Calculated properties

Calculations on Cd3Hg3S2Se4 in P-3m1 with PET-OMat-S (machine-learned potential) yield a volume per atom of 23.1 Å³/atom. Calculations on a random alloy of Y0.875Gd0.125TiO3 in Pnma with r²SCAN+U yield a volume per atom of 11.7 Å³/atom. With DFT (r2SCAN), we obtain for lanthanum gallium selenide (LaGaSe₂) in Pm, no. 6 a volume per atom of 25.0 Å³/atom. Calculations on In3Te4Br in Cm with r²SCAN+rVV10 yield a volume per atom of 36.1 Å³/atom. With MACE-MPA-0 (machine-learned potential), we obtain for BeHg₃TeS₃ in R3m, no. 160 a volume per atom of 25.6 Å³/atom. Calculations on intermetallic Zr₆MnRu₅ in Immm, no. 71 with DFT (r2SCAN) yield a volume per atom of 17.1 Å³/atom. With DFT (r2SCAN), we obtain for niobium nitride (Nb₅N₆) in P6₃/mcm, no. 193 a volume per atom of 11.1 Å³/atom. In experiments on Nb5N6 (P63/mcm), the volume is 11.02 Å³/atom (diffraction). With DFT (r2SCAN), we obtain for Zr₃₆Ge₁₈N₁₉ in P6̄m2, no. 187 (spin polarisation off) a volume per atom of 15.7 Å³/atom. With r²SCAN+rVV10, we obtain for Na2AgSb2 in C2/m a volume per atom of 26.3 Å³/atom. Calculations on Ga2AlBP4 in R3m with DFT (r2SCAN) yield a volume per atom of 18.2 Å³/atom. With r²SCAN+rVV10, we obtain for strontium calcium lead chloride (SrCaPb₂Cl₈) in P2/m, no. 10 a volume per atom of 30.5 Å³/atom. With DFT (r2SCAN), we obtain for intermetallic La₂Cu₂Sn in Cmmm, no. 65 a volume per atom of 24.3 Å³/atom.